| compound | symmetry | system | experimental value | theory | remark | result |
|---|---|---|---|---|---|---|
| 1L-SnSe2/1L-WSe2 | - | - | - | r2SCAN+rVV10 with HSE06 band edges | - | conduction band discontinuity ΔE_c (positive if higher in SnSe2) -1.49 eV |
| Ti4Ni2O | Fd-3m | - | a = 11.328 Å (X-ray and neutron powder diffraction) | BLYP | - | a-axis length 11.455 angstrom |
| C-type Y2O3 | - | Hf dopant on an Y site adjacent to a Ge dopant on an Y site | - | PBE0 | - | E_b (positive means attraction) for Ge_Y^• + Hf_Y^• → (Ge_Y-Hf_Y)^•• -0.08 eV; E_b (positive means attraction) for Ge_Y′ + Hf_Y^• → (Ge_Y-Hf_Y)^× 0.59 eV |
| CoCr2Se4 | C2/m | - | - | r2SCAN meta-GGA | - | E_hull 35 meV/atom; atomization energy per atom 3.79 eV atom⁻¹; mass density 5.98 g/cm³ |
| Zr5AlPb2 | I4/mcm | - | - | r2SCAN meta-GGA | - | stiffness coefficient c11 196 GPa; stiffness coefficient c12 84.5 GPa; stiffness coefficient c13 59.2 GPa; stiffness coefficient c33 170 GPa; stiffness coefficient c44 47.0 GPa; stiffness coefficient c66 67.3 GPa |
| Ca2CeMoO6 | P21/c | - | - | r2SCAN+U | - | magnetization 0.17 T |
| Ni9InSn2 | P4/mmm | - | - | r2SCAN meta-GGA | - | log-log slope of magnetic moment versus volume 1.72; bulk modulus under hydrostatic loading 181 GPa |
| TaWV2S8 | Pmm2 | Al substituting for V (site 1 of 2), 1 in 4 | - | rVV10 | - | a-axis length 3.280 angstrom; b lattice parameter 12.21 angstrom; c-axis lattice parameter 5.668 angstrom; average of the 6 shortest interatomic distances from the doping site 2.458 angstrom; lattice volume change on a per-atom basis 1.134 % |
| Ba3Sc2O5Te | P4/mmm | at 600 K | - | r2SCAN meta-GGA | - | 3rd-order/2nd-order force ratio in percent for thermal displacements with classical statistics 21; four-phonon scattering as a percentage of all scattering of heat-carrying phonons 18; off-diagonal contribution to lattice thermal conductivity in percent 16 |
| ZnGa3Al2 | P-1 | - | - | r2SCAN meta-GGA | - | Bader volume averaged over Zn sites 15.5 Å3; Bader volume averaged over Ga sites 19.8 Å3; Bader volume averaged over Al sites 13.0 Å3 |
| V3InSb5 | P6/mmm | - | - | r2SCAN+rVV10 | - | modulus of the indium nuclear quadrupole coupling e²Qq/h 66.7 MHz; highest pure quadrupole resonance frequency of indium 10.9 MHz |
| Sn2AsTe | P-3m1 | - | - | r2SCAN+rVV10 | - | stiffness coefficient c11 82.6 GPa; stiffness coefficient c12 43.8 GPa; stiffness coefficient c13 42.0 GPa; stiffness coefficient c33 84.2 GPa; stiffness coefficient c44 14.9 GPa; stiffness coefficient c14 -3.7 GPa |
| Pb(111) [Fm-3m]/MoTe2(0001) [P63/mmc] junction | - | - | - | r2SCAN+rVV10 | this method failed a lab check: work of separation | work of separation 0.50 J/m^2 |
| Ba2GaAl4Si3 | P-4m2 | - | - | r2SCAN meta-GGA | - | ε_2^inter(3 eV) 19; ε_2^inter(5 eV) 6.3 |
| Ba5Mg4Au4 | I4/m | - | - | r2SCAN meta-GGA | - | Fermi-level density of states g(E_F) in the presence of SOC 0.72 per eV per atom |
| RhSbS | Pca21 | - | - | r2SCAN meta-GGA | - | formation energy per atom -0.67 eV atom⁻¹ |
| AlAsO3 | R-3 | - | - | r2SCAN+rVV10 | - | bulk modulus 57 GPa |
| Ti4InC2 | R-3m | - | - | r2SCAN meta-GGA | - | ρλ figure of merit along the worst transport axis 37.1 ×10⁻¹⁶ Ω m² |
| Cs2W3O9(TeO3) | P63 | - | a = 7.328, c = 12.408 Å (296 K, diffraction) | rVV10 | - | a-axis length 7.424 angstrom; c-axis lattice parameter 12.399 angstrom |
| In4P2Te3 | Imm2 | temperature: 300 | - | r2SCAN+rVV10 | - | phonon thermal conductivity along the c axis at 300 K from r2SCAN Boltzmann transport calculations 2.72 W/mK |
| Na2Sn2S3 | Cm | - | - | r2SCAN+rVV10 | - | stiffness coefficient c44 18.4 GPa; stiffness coefficient c55 14.8 GPa; stiffness coefficient c66 17.6 GPa; stiffness coefficient c15 1.0 GPa; stiffness coefficient c25 -4.6 GPa; stiffness coefficient c35 -4.5 GPa |
| CaNi4As2 | R-3m | - | - | r2SCAN meta-GGA | - | volume per atom 14.6 Å3/atom |
| NbSn | Cmcm | - | - | r2SCAN meta-GGA | - | average partial charge on niobium by Bader partitioning 0.56 e; average partial charge on tin by Bader partitioning -0.56 e |
| L12 TiAl3 | Pm-3m | - | - | HSE06 hybrid DFT | without LO-TO splitting | maximum zone-center phonon frequency (no LO-TO splitting) 354 cm⁻¹ |
| Na5Cr3O6 | R-3m | wavelength: 633, thickness: 10 | - | r2SCAN meta-GGA | - | a* (redness/greenness) 24; CIE b* -11; C*_ab 26; fraction of incident solar radiation absorbed by a flat surface 59 %; daylight transmittance at a film thickness of 10 nm 90 %; CIELAB a* − b* 35 |
| tetragonal Zn2TiO4 | - | - | - | r2SCAN meta-GGA | - | ∂P_a/∂T at constant strain at 300 K 4.5 MPa/K; b-axis thermal pressure coefficient at 300 K 4.5 MPa/K; thermal pressure coefficient along the c axis at 300 K 4.5 MPa/K |
| CdZnSe2 | P-4m2 | Li on Cd's site, in the growth that favours it most | - | r2SCAN+rVV10 with HSE06 band edges | - | defect formation energy E^f for a mid-gap Fermi level 0.14 eV |
| Ba3B10O17Br2 | C2/c | - | - | r2SCAN meta-GGA | - | m_h* along b 6.6 m_0; hole effective mass along a 11 m_0 |
| ZrTeSe | C2/m | - | - | HSE06 hybrid DFT | - | computed E_g (1L) 0.37 eV |
| ordered Mg0.4Cd0.6S0.4Se0.6 | Cm | Cu dopant on a Mg site (next to 1 S and 3 Se), 1 in every 6 substituted | - | r2SCAN meta-GGA | - | a-axis length 21.84 angstrom; b lattice parameter 4.188 angstrom; c-axis lattice parameter 5.884 angstrom; average of the 4 shortest interatomic distances from the doping site 2.404 angstrom; lattice volume change on a per-atom basis -1.515 % |
| NaAgOsBr6 | P-31c | - | - | r2SCAN+rVV10 | - | in-plane electron effective mass m*_ab 5.3 m_0; electron mass parallel to the c-axis 48 m_0 |
| pyrite-type NiF2 | - | - | NiF2 (P42/mnm): Debye temperature = 459 K (single crystal, from elastic constants); NiF2 (rutile, P42/mnm): longitudinal speed of sound = 6.147 km/s (300 K, isotropic Hill average from single-crystal elastic constants, ultrasonic pulse), transverse speed of sound = 3.088 km/s (300 K, isotropic Hill average from single-crystal elastic constants, ultrasonic pulse) | r2SCAN+U | - | Pugh's ratio B/G 2.25; v_l 6.49 km/s; shear wave velocity 3.43 km/s; average speed of sound 3.83 km/s; Θ_D 527 K; κ_L,min 1.6 W/mK |